formula & space group & case & experiment & functional & result \\
\hline
Ga2Te5 & I4/m & +1.2% shear strain between [001] and [110] & Ga2Te5 (I4/m): smallest direct gap 1.36 eV (film, optical absorption corrected for scattering) & LDA & theoretical E$_g$ (direct) 0.995 eV \\
Na2PdPtO4 & P2/m & - & - & r2SCAN & m$_e$*[010] 1.1 m₀; electron mass 7° off the [101] direction 1.1 m₀; electron mass 9° off the [10−1] direction 6.1 m₀ \\